Calculated properties

VRh (space group No. 221) was studied in PET-OMat-S (machine-learned potential), where its cell volume per atom equals 14.1 Å³ per atom. As measured, VRh (P4/mmm) has a volume of 13.58 Å³/atom (diffraction).